## CuPtO2 (copper platinum oxide) (Pmna, no. 53)
r2SCAN+U results
volume: 12 Å³ per atom

## pyrochlore-type Sc2Si2O7
DFT (r2SCAN) results
shear modulus: 165 GPa
Young's modulus: 410 GPa
Poisson ratio: 0.24
density: 4.28 g/cm³
hydrostatic bulk modulus: 267 GPa
universal anisotropy index: 0.13
experiment: density 4.28 g/cm³ (pyrochlore); Sc2Si2O7 (beta (type C), C2/m): Young's modulus 229 GPa (ceramic, 300 K, nanoindentation)

## ordered Rb0.5Li0.5SmS2 (Cmcm, no. 63)
r2SCAN+rVV10 results
volume: 25 Å³ per atom

## CsHgAuS2 (Cmme)
r2SCAN+rVV10 results
energy above hull: 10 meV/atom
cohesive energy: 2.94 eV/atom
density: 7.02 g/cm³
formation energy with spin-orbit coupling: -0.642 eV/atom

## Ca2ZrPbO6 (calcium zirconium lead oxide) (R3, no. 146), Se dopant on an O site (SeO) (site 1 of 2), 1-in-24 replacement
PBEsol0 results
theoretical widest gap near the Fermi level: 3.407 eV
theoretical gap between filled and empty levels: 3.407 eV

## zinc-blende GaAs (F-43m, no. 216), interstitial N (N_i), growth conditions most conducive to defect formation
r2SCAN with HSE06 band edges results
formation energy with Fermi level at valence band top (charge +1): 3.88 eV
formation energy with Fermi level at valence band top (charge 0): 4.07 eV
formation energy with Fermi level at valence band top (charge -1): 4.76 eV
formation energy with Fermi level at valence band top (charge -2): 7.06 eV
formation energy with Fermi level at valence band top (charge -3): 8.17 eV

## CoSrAs2O7 (P21/c, no. 14)
r2SCAN+U results
mean Bader charge (Sr): 1.71 e
mean Bader charge (Co): 1.43 e
mean Bader charge (As): 2.82 e
mean Bader charge (O): -1.26 e

## K3Pd2H4 (potassium palladium hydride) (Cmcm, no. 63)
DFT (r2SCAN) results
mean Bader basin volume (K): 23.6 Å³
mean Bader basin volume (Pd): 27.8 Å³
mean Bader basin volume (H): 8.8 Å³

## intermetallic TaW4 (R-3m, no. 166)
HISS results
density of states within about 0.2 eV of the Fermi level: 0.287 states/eV per atom

## Y3Pd2 (R-3), Sc substituting for Y (10-fold site), 1 in 18
SG4 results
density of states within about 0.4 eV of the Fermi level: 1.020 states/eV per atom

## intermetallic Ca2MgIr2 (Immm, no. 71)
DFT (r2SCAN) results
Curie Weiss temperature: 168 K

## ordered Sr2AsCl0.5Br0.5 (P2/m, no. 10)
GLLB-SC results
remark: doubtful
mean electron mass: 0.49 electron masses